Simulation summary

Crystal; Symmetry; System; observed; Functional; Remark; Result
Al-Ir compound Al2Ir; C2/m; -; -; PBEsol; -; "near-Fermi-level density of states (DOS, window half-width ≈ 0.2 eV) 0.389 states/eV per atom; VRH shear modulus G 68.03 GPa; E_VRH 177.7 GPa; free-carrier plasma energy averaged over all directions 4.723 eV; (ρλ)_avg over directions 13.63 10⁻¹⁶ Ω m²; Hill-averaged Poisson ratio 0.306"
VTl2F4; I4/mmm; -1% biaxial strain in the (110) plane; -; PBEsol; -; "near-Fermi-level density of states (DOS, window half-width ≈ 0.2 eV) 0.481 states/eV per atom; electron spin polarization in an energy window around EF 74.11 %; maximum local spin moment 1.937 Bohr magnetons; elastic strain energy 0.682 meV per atom; average in-plane stress (σxx + σyy)/2 (tensile > 0) -0.585 GPa"
yttrium platinum germanide (YPt2Ge); P6_3/mmc; (10-10)-oriented surface, 15.0 Å thick film; -; PBEsol; doubtful; near-Fermi-level density of states (DOS, window half-width ≈ 0.2 eV) 0.397 states/eV per atom
Zr-W compound Zr3W2; I4/mmm; -; -; r2SCAN+SOC; -; near-Fermi-level density of states (DOS, window half-width ≈ 0.2 eV) 1.394 states/eV per atom
titanium vanadium molybdenum oxide (TiVMo2O6); R3; -; -; PBEsol; doubtful: it relaxed to a cell whose proportions differ from the given one's by over 8%; "near-Fermi-level density of states (DOS, window half-width ≈ 0.2 eV) 0.516 states/eV per atom; electron spin polarization in an energy window around EF -41.43 %; maximum local spin moment 0.887 Bohr magnetons"
Rh-Ni compound Rh3Ni; P-6m2; -; -; LDA; "not the ground state; doubtful"; "near-Fermi-level density of states (DOS, window half-width ≈ 0.2 eV) 1.744 states/eV per atom; mean magnitude of the group velocity on the Fermi surface 2.906 10⁵ m/s"
Mo-Ir compound MoIr3; P6_3/mmc; under biaxial strain of -0.75% in the (0001) plane; -; PBEsol; -; "near-Fermi-level density of states (DOS, window half-width ≈ 0.2 eV) 0.570 states/eV per atom; elastic strain energy 3.799 meV per atom; average in-plane stress (σxx + σyy)/2 (tensile > 0) -5.886 GPa"
Ge3Si3C4; Imm2; +0.75% shear strain between [010] and [100]; -; PBEsol; -; "near-Fermi-level density of states (DOS, window half-width ≈ 0.2 eV) 0.138 states/eV per atom; elastic strain energy 0.150 meV per atom; σ_shear 0.509 GPa"
Mn-Pd-In compound MnPd2In; Fm-3m; pressure: 5 GPa; MnPd2In (Fm-3m) at ambient pressure: ordered moment 4.3 μB (for Mn, by neutron diffraction); rVV10+SOC; -; "near-Fermi-level density of states (DOS, window half-width ≈ 0.2 eV) 0.489 states/eV per atom; maximum local spin moment 3.758 Bohr magnetons; magnitude of the largest atomic orbital magnetic moment 0.015 Bohr magnetons"
yttrium silicide (Y2Si3); Fdd2; fixed Sc2Si3 cell; -; vdW-DF-cx; -; near-Fermi-level density of states (DOS, window half-width ≈ 0.2 eV) 0.340 states/eV per atom
Ti3Cr2C2N3; I4mm; at 8 GPa; -; PBEsol; -; "near-Fermi-level density of states (DOS, window half-width ≈ 0.2 eV) 0.469 states/eV per atom; electron spin polarization in an energy window around EF 1.32 %; maximum local spin moment 2.224 Bohr magnetons"
Sr-Mg-Ga compound SrMgGa4; P6/mmm; (11-20)-oriented surface, 9.1 Å thick film; -; r2SCAN; doubtful; near-Fermi-level density of states (DOS, window half-width ≈ 0.2 eV) 0.410 states/eV per atom
Pd-Tl compound PdTl6; P4/mmm; fixed PdIn6 cell; -; HSE06; -; near-Fermi-level density of states (DOS, window half-width ≈ 0.2 eV) 0.368 states/eV per atom
hafnium tungsten zirconium carbide (HfWZr2C4); Pmmm; fixed HfWTi2C4 cell; -; HSE06; -; near-Fermi-level density of states (DOS, window half-width ≈ 0.2 eV) 0.234 states/eV per atom
MgLa2Al; Fm-3m; on the lattice of MgY2Al; -; PBEsol; -; "near-Fermi-level density of states (DOS, window half-width ≈ 0.2 eV) 0.684 states/eV per atom; mean magnitude of the group velocity on the Fermi surface 3.772 10⁵ m/s"
Y3Al; Pm-3m; (111) surface, 10.9 Å film; -; SCAN+rVV10; -; near-Fermi-level density of states (DOS, window half-width ≈ 0.2 eV) 1.309 states/eV per atom
YTaSb; P4/nmm; on the lattice of YHfSb; -; r2SCAN+SOC; -; near-Fermi-level density of states (DOS, window half-width ≈ 0.2 eV) 0.633 states/eV per atom
Er2SbSe; R-3m; -; -; PBEsol; -; "near-Fermi-level density of states (DOS, window half-width ≈ 0.2 eV) 3.862 states/eV per atom; mean magnitude of the group velocity on the Fermi surface 0.408 10⁵ m/s; electron spin polarization in an energy window around EF -96.77 %; maximum local spin moment 2.495 Bohr magnetons"
WNi2; Immm; +2% biaxial strain in the (001) plane; -; r2SCAN; -; "near-Fermi-level density of states (DOS, window half-width ≈ 0.2 eV) 0.581 states/eV per atom; mean magnitude of the group velocity on the Fermi surface 4.401 10⁵ m/s; elastic strain energy 15.39 meV per atom; average in-plane stress (σxx + σyy)/2 (tensile > 0) 9.877 GPa"
Pb2Ge3C; Cm; pressure: 2 GPa; -; HSE06; -; near-Fermi-level density of states (DOS, window half-width ≈ 0.2 eV) 0.069 states/eV per atom
Te; Pm-3m; -; -; LDA; -; "near-Fermi-level density of states (DOS, window half-width ≈ 0.2 eV) 0.577 states/eV per atom; mean magnitude of the group velocity on the Fermi surface 15.46 10⁵ m/s"
Y3RhAgPdGa3; P-6; -; -; WC; -; near-Fermi-level density of states (DOS, window half-width ≈ 0.2 eV) 0.807 states/eV per atom
Ba2In5Al3; P-4m2; +1.5% biaxial strain in the (001) plane; -; LDA; doubtful; near-Fermi-level density of states (DOS, window half-width ≈ 0.2 eV) 0.361 states/eV per atom
SnIrSSe3; Pm; -; -; r2SCAN+rVV10; -; "near-Fermi-level density of states (DOS, window half-width ≈ 0.2 eV) 0.427 states/eV per atom; VRH shear modulus G 30.33 GPa; E_VRH 77.24 GPa; Hill-averaged Poisson ratio 0.273"